Calculated properties

At the SevenNet-0 (machine-learned potential) level, Mg6Cd2CN (#123) shows a Hill shear modulus of 26.41 GPa, a Young's modulus E in the Hill approximation of 70.01 GPa, an elastic stiffness c11 of 103.6 GPa, an elastic stiffness c12 of 49.11 GPa, an elastic stiffness c13 of 49.46 GPa and an elastic stiffness c33 of 99.30 GPa.
According to PBEsol, NbP (I41md) (at 6 GPa) has a Hill shear modulus of 120.5 GPa, a Young's modulus E in the Hill approximation of 307.3 GPa, an elastic stiffness c11 of 380.8 GPa, an elastic stiffness c12 of 193.3 GPa, an elastic stiffness c13 of 156.5 GPa and an elastic stiffness c33 of 301.1 GPa. In experiments on NbP (tetragonal non-centrosymmetric, I41md) at ambient pressure, the C11 is 350 GPa (single crystal, 77 K, ultrasound pulse-echo) and the C33 is 270 GPa (single crystal, 77 K, ultrasound pulse-echo).
According to PET-OMAD-S (machine-learned potential), L12 PtAu3 has a Hill shear modulus of 27.73 GPa, a Young's modulus E in the Hill approximation of 79.27 GPa, a maximum zone-centre phonon frequency ω_max of the modelled cell of 162.8 cm-1, a mixing energy relative to Pt and Au in the Fm-3m structure of 30.22 meV per atom, a Poisson's ratio from the Hill-averaged bulk and shear moduli of 0.429 and a polycrystalline P-wave velocity of 3.355 km/s.
According to PBEsol, GaSb (uniaxially strained by +3% along [001]) has a Hill shear modulus of 30.11 GPa, a Young's modulus E in the Hill approximation of 74.97 GPa, an E_strained − E_unstrained of 4.382 meV per atom, a Poisson's ratio from the Hill-averaged bulk and shear moduli of 0.245, a polycrystalline P-wave velocity of 4.020 km/s and a transverse sound velocity v_t of the polycrystalline aggregate of 2.337 km/s. Measurements on unstrained GaSb (F-43m) find a shear modulus of 34 GPa (polycrystal, 298 K), a Poisson's ratio of 0.248 (isotropic average of measured elastic constants), a longitudinal speed of sound of 4.3 km/s and a transverse speed of sound of 2.52 km/s. Measurements on unstrained GaSb (zincblende, F-43m) find a Young's modulus of 88 GPa (isotropic polycrystal average).
According to LDA+U, 2H-ZnS has a Hill shear modulus of 38.56 GPa, a Young's modulus E in the Hill approximation of 100.8 GPa, an elastic stiffness c11 of 142.0 GPa, an elastic stiffness c12 of 65.90 GPa and an elastic stiffness c13 of 50.58 GPa. As measured, it has a shear modulus of 33.3 GPa (single crystal), a Young's modulus of 87.3 GPa (single crystal), a C11 of 122 GPa (single crystal, ultrasonic), a C12 of 59 GPa (single crystal, ultrasonic) and a C13 of 46 GPa (single crystal, ultrasonic).
According to PBEsol, thortveitite-type Lu2Si2O7 has a Hill shear modulus of 65.49 GPa, a Young's modulus E in the Hill approximation of 172.0 GPa, a Poisson's ratio from the Hill-averaged bulk and shear moduli of 0.313, a polycrystalline P-wave velocity of 6.222 km/s and a transverse sound velocity v_t of the polycrystalline aggregate of 3.243 km/s. In the lab, Lu2Si2O7 (C2/m) shows a Young's modulus of 178 GPa.
At the PBEsol level, CaCN2 (#166) shows a Hill shear modulus of 19.57 GPa, a Young's modulus E in the Hill approximation of 54.02 GPa, an elastic stiffness c11 of 103.0 GPa, an elastic stiffness c12 of 38.45 GPa and an elastic stiffness c13 of 56.79 GPa.
According to PET-OMAD-S (machine-learned potential), KSnSb (#186) has a Hill shear modulus of 12.64 GPa, a Young's modulus E in the Hill approximation of 31.84 GPa, an elastic stiffness c11 of 40.21 GPa, an elastic stiffness c12 of 15.26 GPa, an elastic stiffness c13 of 13.93 GPa and an elastic stiffness c33 of 32.86 GPa.
According to PBEsol, Mg4SnSi (#123) has a Hill shear modulus of 33.79 GPa, a Young's modulus E in the Hill approximation of 82.63 GPa, a maximum zone-centre phonon frequency ω_max of the modelled cell of 311.6 cm-1, a mixing enthalpy with respect to Fm-3m Mg2Si and Fm-3m Mg2Sn of 17.51 meV per atom, a Poisson's ratio from the Hill-averaged bulk and shear moduli of 0.223 and a polycrystalline P-wave velocity of 5.707 km/s.
At the PBEsol level, ReSTe (F-43m) shows a Hill shear modulus of 46.38 GPa, a Young's modulus E in the Hill approximation of 116.9 GPa, an elastic stiffness c11 of 134.5 GPa, an elastic stiffness c12 of 54.53 GPa, an elastic stiffness c44 of 51.20 GPa and a Poisson's ratio from the Hill-averaged bulk and shear moduli of 0.260.
According to EAM (force field), CoNi2Cu2 (#166) has a Hill shear modulus of 69.06 GPa, a Young's modulus E in the Hill approximation of 178.9 GPa, an elastic stiffness c11 of 266.8 GPa, an elastic stiffness c12 of 101.4 GPa, an elastic stiffness c13 of 76.06 GPa and an elastic stiffness c33 of 272.1 GPa.
According to PBEsol, tetragonal BaCu2S2 has a Hill shear modulus of 35.31 GPa, a Young's modulus E in the Hill approximation of 91.90 GPa, an elastic stiffness c11 of 146.6 GPa, an elastic stiffness c12 of 31.34 GPa and an elastic stiffness c13 of 53.04 GPa.
According to PET-OMAD-S (machine-learned potential), HfPd2Si2 (#139) (remark: doubtful: the cell is unstable against strain in DFT) has a Hill shear modulus of 58.16 GPa, a Young's modulus E in the Hill approximation of 157.1 GPa, an elastic stiffness c11 of 211.8 GPa, an elastic stiffness c12 of 149.8 GPa, an elastic stiffness c13 of 144.3 GPa and an elastic stiffness c33 of 292.2 GPa.
At the PET-OMAD-S (machine-learned potential) level, AlB2-type YB2 (P6/mmm) (at 4 GPa) shows a Hill shear modulus of 146.4 GPa, a Young's modulus E in the Hill approximation of 340.6 GPa, an elastic stiffness c11 of 357.4 GPa, an elastic stiffness c12 of 68.99 GPa, an elastic stiffness c13 of 84.78 GPa and an elastic stiffness c33 of 325.2 GPa.
According to PET-OMAD-S (machine-learned potential), Cu (at 1.5 GPa) has a Hill shear modulus of 53.74 GPa, a Young's modulus E in the Hill approximation of 144.9 GPa, an elastic stiffness c11 of 193.5 GPa, an elastic stiffness c12 of 141.4 GPa, an elastic stiffness c44 of 86.91 GPa and a Poisson's ratio from the Hill-averaged bulk and shear moduli of 0.348. In experiments on Cu (Fm-3m) at ambient pressure, the shear modulus is 46 GPa (298 K, annealed), the Young's modulus is 120 GPa (293 K, soft), the C44 is 75 GPa (from elastic measurements) and the Poisson's ratio is 0.35 (annealed). In experiments on Cu (fcc, Fm-3m) at ambient pressure, the C11 is 168.4 GPa and the C12 is 121.6 GPa (300 K, resonant ultrasound spectroscopy).
According to PET-OMAD-S (machine-learned potential), Cs2AgInCl6 double perovskite has a Hill shear modulus of 12.16 GPa, a Young's modulus E in the Hill approximation of 32.35 GPa, an elastic stiffness c11 of 50.03 GPa, an elastic stiffness c12 of 22.70 GPa, an elastic stiffness c44 of 11.24 GPa and a Poisson's ratio from the Hill-averaged bulk and shear moduli of 0.331.
According to PBEsol, elpasolite K2NaScF6 (#225) has a Hill shear modulus of 25.03 GPa, a Young's modulus E in the Hill approximation of 63.13 GPa, an elastic stiffness c11 of 92.43 GPa, an elastic stiffness c12 of 19.84 GPa and an elastic stiffness c44 of 19.44 GPa.
At the PBEsol level, Sr2TeSe (P4/mmm) shows a Hill shear modulus of 24.80 GPa, a Young's modulus E in the Hill approximation of 61.55 GPa, a maximum zone-centre phonon frequency ω_max of the modelled cell of 154.3 cm-1, a mixing enthalpy with respect to Fm-3m SrSe and Fm-3m SrTe of 39.85 meV per atom, a Poisson's ratio from the Hill-averaged bulk and shear moduli of 0.241 and a polycrystalline P-wave velocity of 3.899 km/s.
At the PET-OMAD-S (machine-learned potential) level, SrAuSb (#194) shows a Hill shear modulus of 30.80 GPa, a Young's modulus E in the Hill approximation of 77.47 GPa, an elastic stiffness c11 of 130.7 GPa, an elastic stiffness c12 of 55.19 GPa, an elastic stiffness c13 of 24.11 GPa and an elastic stiffness c33 of 60.27 GPa.
At the PET-OMAD-S (machine-learned potential) level, MgZnAl4O8 (F-43m) shows a Hill shear modulus of 103.4 GPa, a Young's modulus E in the Hill approximation of 262.6 GPa, a maximum zone-centre phonon frequency ω_max of the modelled cell of 741.5 cm-1, a mixing enthalpy with respect to Fd-3m MgAl2O4 and Fd-3m ZnAl2O4 of -1.818 meV per atom, a Poisson's ratio from the Hill-averaged bulk and shear moduli of 0.270 and a polycrystalline P-wave velocity of 8.984 km/s.
According to LDA, KYO2 (#166) (at the lattice parameters of KLaO2) has a Hill shear modulus of 39.67 GPa, a Young's modulus E in the Hill approximation of 92.25 GPa, an elastic stiffness c11 of 130.6 GPa, an elastic stiffness c12 of 20.85 GPa and an elastic stiffness c13 of 8.54 GPa.
According to rev-vdW-DF2, zinc-blende SiSn has a Hill shear modulus of 36.65 GPa, a Young's modulus E in the Hill approximation of 89.65 GPa, an elastic stiffness c11 of 89.51 GPa, an elastic stiffness c12 of 36.20 GPa, an elastic stiffness c44 of 45.35 GPa and a Poisson's ratio from the Hill-averaged bulk and shear moduli of 0.223.
At the PET-OMAD-S (machine-learned potential) level, Mg3As2 (#12) shows a Hill shear modulus of 24.56 GPa, a Young's modulus E in the Hill approximation of 63.99 GPa, a maximum zone-centre phonon frequency ω_max of the modelled cell of 344.5 cm-1, a Poisson's ratio from the Hill-averaged bulk and shear moduli of 0.303, a polycrystalline P-wave velocity of 4.962 km/s and a transverse sound velocity v_t of the polycrystalline aggregate of 2.639 km/s.
At the GFN1-xTB (tight binding) level, wurtzite BN shows a Hill shear modulus of 361.2 GPa, a Young's modulus E in the Hill approximation of 827.1 GPa, an elastic stiffness c11 of 905.1 GPa, an elastic stiffness c12 of 169.1 GPa, an elastic stiffness c13 of 76.54 GPa and an elastic stiffness c33 of 1041 GPa. When BN (cubic, F-43m) is measured, the shear modulus is 409 GPa. When BN (hexagonal, P63/mmc) is measured, the Young's modulus is 35 GPa (ceramic, hot-pressed, perpendicular direction).
According to PET-OMAD-S (machine-learned potential), rock-salt CdTe has a Hill shear modulus of 20.65 GPa, a Young's modulus E in the Hill approximation of 54.36 GPa, an energy difference ΔE with respect to the zincblende phase of 116.4 meV per atom, a Poisson's ratio from the Hill-averaged bulk and shear moduli of 0.316, a polycrystalline P-wave velocity of 3.221 km/s and a transverse sound velocity v_t of the polycrystalline aggregate of 1.670 km/s. As measured, CdTe (F-43m) has a shear modulus of 14.2 GPa. As measured, CdTe (zincblende, F-43m) has a Young's modulus of 37 GPa, a Poisson's ratio of 0.41, a longitudinal speed of sound of 3.4 km/s (300 K) and a transverse speed of sound of 1.7 km/s (300 K).
According to PBEsol, arsenopyrite (FeAsS) has a Hill shear modulus of 130.2 GPa, a Young's modulus E in the Hill approximation of 309.3 GPa, a Poisson's ratio from the Hill-averaged bulk and shear moduli of 0.188, a polycrystalline P-wave velocity of 7.222 km/s and a transverse sound velocity v_t of the polycrystalline aggregate of 4.479 km/s.
At the PET-OMAD-S (machine-learned potential) level, Hf2NbC2N (#156) shows a Hill shear modulus of 166.1 GPa, a Young's modulus E in the Hill approximation of 408.8 GPa, an elastic stiffness c11 of 465.4 GPa, an elastic stiffness c12 of 133.7 GPa, an elastic stiffness c13 of 161.7 GPa and an elastic stiffness c33 of 432.0 GPa.
At the MACE-MPA-0 (machine-learned potential) level, BaS (#225) (at the lattice parameters of PbS) shows a Hill shear modulus of 31.62 GPa, a Young's modulus E in the Hill approximation of 84.55 GPa, an elastic stiffness c11 of 209.2 GPa, an elastic stiffness c12 of 25.02 GPa, an elastic stiffness c44 of 12.40 GPa and a Poisson's ratio from the Hill-averaged bulk and shear moduli of 0.337.
At the PBEsol level, iron pyrite (FeS2) (at 10 GPa) shows a Hill shear modulus of 171.0 GPa, a Young's modulus E in the Hill approximation of 410.8 GPa, an elastic stiffness c11 of 540.5 GPa, an elastic stiffness c12 of 73.20 GPa and an elastic stiffness c44 of 138.5 GPa. Measurements on FeS2 (pyrite, Pa-3) at ambient pressure find a shear modulus of 125.8 GPa, a Young's modulus of 299.9 GPa, a C11 of 360.9 GPa (single crystal, approximate, bending and torsion), a C12 of 30.8 GPa (single crystal, 298 K) and a C44 of 105.4 GPa (single crystal, 298 K).
According to MACE-MPA-0 (machine-learned potential), MgZnO2 (#26) has a Hill shear modulus of 43.33 GPa and a Young's modulus E in the Hill approximation of 116.5 GPa.
According to PET-OMAD-S (machine-learned potential), AlB2-type TiB2 (#191) has a Hill shear modulus of 248.3 GPa, a Young's modulus E in the Hill approximation of 555.5 GPa, an elastic stiffness c11 of 638.1 GPa, an elastic stiffness c12 of 61.10 GPa, an elastic stiffness c13 of 92.18 GPa and an elastic stiffness c33 of 441.5 GPa. Experiment gives it a shear modulus of 230 GPa (300 K), a Young's modulus of 540 GPa (ceramic, hot pressed), a C11 of 654.4 GPa (single crystal, 300 K), a C12 of 48.98 GPa (single crystal, 300 K), a C13 of 99 GPa (hexagonal) and a C33 of 439.3 GPa (single crystal).
At the PET-OMAD-S (machine-learned potential) level, fluorite-type LuH2 (#225) shows a Hill shear modulus of 98.34 GPa, a Young's modulus E in the Hill approximation of 227.1 GPa, an elastic stiffness c11 of 236.7 GPa, an elastic stiffness c12 of 46.00 GPa, an elastic stiffness c44 of 100.4 GPa and a Poisson's ratio from the Hill-averaged bulk and shear moduli of 0.155.